HSE06@PBE gives zincblende silicon carbide (strained +3% in shear between [001] and [110]) a theoretical smallest direct gap of 5.530 eV. In experiments on unstrained SiC (3C, F-43m), the smallest direct gap is 6.0 eV (298 K).

PBE predicts that MgTe (F-43m) has a volume per atom of 34.5 A^3/atom. When MgTe (P63mc) is measured, the volume is 32.42 Å³/atom (diffraction).

derived from a calculation of effective masses (r2SCAN on HSE06+D3's structure, without spin-orbit coupling) predicts that monoclinic TaNbO4Cl2 (Pm) has an electron effective mass averaged in the layer plane from r2SCAN of 0.49 m₀.

rVV10 gives TiMoSi4 (F222) a theoretical bandgap of 0.00 eV.

PBE gives cubic ZnO (zinc oxide) (F-43m) (at 6 GPa) a theoretical smallest direct gap of 0.676 eV. Experiment gives ZnO (zinc blende, F-43m) at ambient pressure a band gap of 3.27 eV.

r²SCAN gives tetragonal Mn2Os2Al (I4/mmm) a largest site-resolved magnetic moment of 3.26 μB, a saturation magnetisation μ_0M_s of 0.00 T, an absolute value of the spin polarization at EF of 0.0 % and a ferromagnetic stabilization energy relative to the lowest competing magnetic order of -126.9 meV per magnetic atom.

r2SCAN, of the electrons alone, at long wavelengths predicts that tetragonal La2WO6 (I-42m) has an optical index n of 1.938 and a birefringence Δn of 0.011.

PET-OMAD-S (machine-learned potential) predicts that rock-salt HfC (Fm-3m) (at 4 GPa) has a polycrystalline longitudinal sound velocity of 5.991 km s⁻¹, an aggregate shear-wave velocity VS of 3.578 km s⁻¹ and a Debye temperature from elastic constants of 514.4 K. Experiment gives HfC (NaCl type, Fm-3m) at ambient pressure a Debye temperature of 461 K (298 K, diffraction, X-ray Debye-Waller factors).